Calculated properties

We ran r²SCAN+U on CuCr2O5 (C2/c) and found that its volume per atom is 10 Å^3/atom.
We ran DFT-r2SCAN on monoclinic Li3GaF6 (C2/c, monoclinic) and found that its ΔE_hull is 0.0 meV atom⁻¹, its atomization energy per atom is 4.38 eV atom⁻¹ and its ρ is 3.40 g/cm3.
We ran r²SCAN+U+rVV10 shifted to the HSE06 gap on monoclinic MnGa2Br4Cl4 (C2/m, monoclinic) and found that its direct absorption edge (α = 1 μm⁻¹) is 4.81 eV, its calculated absorption edge offset above E_g is 0.58 eV, its direct absorption edge (α = 10 μm⁻¹) is 5.42 eV, its absorption coefficient at 589 nm from direct transitions is 0.00 per μm and its ideal solar cell efficiency for a 0.5 μm thick absorber with direct absorption only is 0.0 %.
We ran r²SCAN+rVV10 on orthorhombic Rb2MnS2 (Ibam, orthorhombic) and found that its ΔE_hull is 0.0 meV atom⁻¹, its atomization energy per atom is 3.59 eV atom⁻¹ and its ρ is 3.36 g/cm3.
We ran DFT-r2SCAN on orthorhombic Mn2FeGe3 (Cmmm, orthorhombic) and found that its E_f is -0.1 eV atom⁻¹.
When cubic CaIn5S8 (F-43m, cubic) is calculated with r²SCAN+rVV10, the EFG tensor eigenvalue V_zz for Ca is 0.00 ×10²¹ V/m².
When orthorhombic ordered Ba0.5Sr0.5Ga2O4 (Imm2, orthorhombic) (T = 600 K) is calculated with DFT-r2SCAN, the intragranular κ_lat along the a axis (grain size 100 nm) is 1.2 W m⁻¹ K⁻¹, the b-axis lattice thermal conductivity of a single 100 nm grain is 1.3 W m⁻¹ K⁻¹ and the single-grain lattice thermal conductivity κ_l (c axis, 100 nm grain) is 1.1 W m⁻¹ K⁻¹.
We ran r²SCAN0 on tetragonal BaMoO4 (remark: the highest of several in any direction) and found that its LO(Γ) frequency is 954 cm-1.
We ran DFT-r2SCAN on orthorhombic ordered W0.25Mo0.75 (Cmcm, orthorhombic) and found that its ρλ along the worst axis is 7.32 ×10⁻¹⁶ Ω m².
When hexagonal Tl3BO3 (P63/m, hexagonal) is calculated with DFT-r2SCAN, the m_e* (∥ ab) is 0.35 m_0 and the electron effective mass along c is 0.49 m_0.
We ran DFT-r2SCAN on monoclinic Ag5SbO4 (C2/m, monoclinic) and found that its interband contribution to ε_2 at 3 eV is 5.6 and its interband contribution to ε_2 at 5 eV is 3.8.
When C14H12F12I2N2 (P-1) (at 6 GPa) is calculated with DFT (LDA) (remark: doubtful), the harmonic mean of the directional hole effective masses is 2.194 m_0.
When K2Ac2Hf3O10 (I4/mmm) is calculated with DFT-r2SCAN, the m_e* (∥ ab) is 0.37 m_0.
We ran DFT-r2SCAN on rhombohedral Nb4SiSe8 (R3m, rhombohedral) and found that its average Bader volume per Nb atom is 14.5 Å3, its average Bader volume per Si atom is 11.1 Å3 and its average Bader volume per Se atom is 27.2 Å3.
When tetragonal ordered K0.5Na0.5CdBi (P4mm, tetragonal) is calculated with rMS-RPBEl, the volume per atom is 34 Å^3/atom.
When rhombohedral Ca3Fe2(SeO3)6 (R-3c, rhombohedral) is calculated with r²SCAN+U, the net magnetization is 0.0 Bohr magnetons per atom.
We ran r²SCAN+rVV10 on the (101) facet of monoclinic ordered NaIn0.5Al0.5Sn2 (P21, monoclinic) and found that its specific surface energy is 0.6 J m-2.
When orthorhombic Sr3BiO3Cl3 (Pnma, orthorhombic) is calculated with DFT-r2SCAN, the rms atomic displacement of strontium per Cartesian direction at 298 K is 0.114 Å, the rms atomic displacement of bismuth per Cartesian direction at 298 K is 0.101 Å, the rms atomic displacement of oxygen per Cartesian direction at 298 K is 0.112 Å and the rms atomic displacement of chlorine per Cartesian direction at 298 K is 0.141 Å.
When orthorhombic ScHfZr14 (Amm2, orthorhombic) is calculated with DFT-r2SCAN, the Fermi-level DOS projected onto Sc 3d orbitals (per eV per Sc atom) is 0.68, the Fermi-level DOS projected onto Hf 5d orbitals (per eV per Hf atom) is 0.87 and the Fermi-level DOS projected onto Zr 4d orbitals (per eV per Zr atom) is 0.85.
When trigonal Se (P3121) (-2% biaxial strain in the (10-10) plane) is calculated with rev-vdW-DF2, the minimum optical phonon frequency ω_min at the Γ point (imaginary modes negative) is 125.8 cm-1, the average lattice thermal conductivity at room temperature is 2.652 W m⁻¹ K⁻¹, the lattice thermal conductivity perpendicular to the c axis at room temperature is 1.714 W m⁻¹ K⁻¹, the c-axis κ_lat at room temperature is 4.530 W m⁻¹ K⁻¹ and the mean phonon thermal conductivity κ_ph at room temperature, excluding phonon-isotope scattering is 2.700 W m⁻¹ K⁻¹. When unstrained Se (P3121) is measured, the thermal conductivity is 2.04 W/(m K) (300 K) and the thermal conductivity is 4.52 W/(m K) (along c, 300 K, compiled reference value). When unstrained Se (gray (trigonal), P3121) is measured, the thermal conductivity is 1.31 W/(m K) (in the basal plane, 298 K).
We ran DFT-PBEsol on triclinic PdCuSn6 (P-1, triclinic) and found that its calculated electronic band gap is 0.0 eV.
We ran DFT-r2SCAN on the (201) facet of irarsite (IrAsS) (P213, cubic) and found that its specific surface energy is 1.8 J m-2.
We ran r²SCAN with HSE06 band edges on the PtTe/GaN(000-1) metal-semiconductor junction (remark: this method failed its lab check) and found that its electron Schottky barrier is 1.61 eV and its hole Schottky barrier is 1.54 eV.
We ran DFT-r2SCAN on orthorhombic CuGa2Al6 (Immm, orthorhombic) and found that its mean imaginary part of the interband dielectric function from 800 to 2500 nm is 20.
We ran DFT-r2SCAN on orthorhombic Ni2IrS4 (Imma, orthorhombic) and found that its DOS(E_F) (with SOC) is 0.56 per eV per atom and its cohesive energy with SOC is 4.39 eV atom⁻¹.
We ran r²SCAN with HSE06 band edges on a V_{In} center in tetragonal ordered In0.5Al0.5P (P-4m2, tetragonal) and found that its trap level E_t − E_v (3+/+) is 0.57 eV, its trap depth E_c − E_t (3+/+) is 1.70 eV, its trap level E_t − E_v (+/-) is 0.96 eV, its trap depth E_c − E_t (+/-) is 1.31 eV, its trap level E_t − E_v (-/2-) is 1.03 eV and its trap depth E_c − E_t (-/2-) is 1.24 eV.
When orthorhombic BaSrTa2O7 (Immm, orthorhombic) is calculated with DFT-r2SCAN, the specific heat c_v at 298 K is 0.313 kJ/(kg K).
When Ge on Y's site next to a vacancy of Y in cubic Y2O3 (Ia-3) is calculated with DFT-HSE06 (remark: the host may rearrange around Ge_Y–v_Y(0)), the metastable trap level E_t − E_v (0/-) is 1.87 eV and the metastable trap depth E_c − E_t (0/-) is 3.79 eV.
We ran DFT-r2SCAN on RhPtAu2 (P4mm) and found that its EFG tensor eigenvalue V_zz for Rh is -4.25 ×10²¹ V/m² and its asymmetry parameter of the electric field gradient at Rh is 0.00.
When a chemically disordered alloy of Y0.5La0.5NbO4 (C2/c, monoclinic) is calculated with DFT-r2SCAN, the E_f is -3.4 eV atom⁻¹.
When Hf substituting for Ti in TiTaSn4 (I4/mcm) (1 in 4) is calculated with MS0, the density of states within about 0.4 eV of the Fermi energy is 0.565 states/eV per atom.
When a NbN(100) (Fm-3m)/YInO3(10-10) (P63cm) junction is calculated with r²SCAN+rVV10, the minimum atom–atom distance between film and substrate is 1.80 Å and the interface dipole barrier is -0.18 eV.